According to hybrid DFT (HSE06), trigonal CdS20Te12Zn31 (space group P3m1) has a lattice constant a of 8.084 Å and a lattice constant c of 26.44 Å.
Experiment gives BiRhSe (P213) a = 6.283 Å and a density of 10.47 g/cm³ (pyrite type, 298 K, ordered, X-ray density). At the hybrid DFT (HSE06) level, cubic BiRhSe (space group P213) shows a lattice constant a of 6.295 Å, a density of 10.41 g/cm³, a mean distance to the nearest neighbour of 2.589 Å and a mean distance from Se to its 4 nearest neighbours of 2.591 Å.
According to DFT (r2SCAN), cubic Ba2O6SnTi (space group Fm-3m) has a lattice constant a of 8.132 Å, a density of 6.635 g/cm³, a mean distance to the nearest neighbour of 2.173 Å, a shortest distance from Ti to its first shell of neighbours of 1.985 Å and a longest distance from Ti to its first shell of neighbours of 1.985 Å.
According to r2SCAN+D3(BJ), BiAs7S12 (space group Pm) has a lattice constant a of 11.00 Å, a lattice constant b of 3.586 Å, a lattice constant c of 11.35 Å, a density of 4.148 g/cm³, a mean distance to the nearest neighbour of 2.315 Å and a β of the conventional cell of 90.86 °.